According to r²SCAN, K2P4O11 in C2, #5 has a volume of 16.6 Å3/atom. At the GGA-PBE level, zinc blende CdTe (at 4 GPa) shows a volume of 33.6 Å3/atom. Measurements on CdTe (F-43m) at ambient pressure find a volume of 34.01 Å³/atom (diffraction). According to MACE-MPA-0 (machine-learned potential), cubic antiperovskite K3AuO (at 3 GPa) has a volume of 26.2 Å3/atom. When K3AuO (Pm-3m) at ambient pressure is measured, the volume is 28.78 Å³/atom (diffraction). At the r²SCAN+rVV10 level, LuCrSe3 in Pnma, #62 shows a volume of 21.1 Å3/atom. According to GGA-PBE, Zr2Os3Ir in P63/mmc has a volume of 17.0 Å3/atom. According to r²SCAN, Ba2FeRuO6 in P63mc, #186 has a volume of 13.6 Å3/atom. At the AM05 level, wurtzite InP shows a volume of 25.3 Å3/atom. In the lab, InP (F-43m) shows a volume of 25.27 Å³/atom (diffraction). According to r²SCAN, rock salt ScAs has a volume of 20.5 Å3/atom. Experiment gives it a volume of 20.39 Å³/atom (diffraction).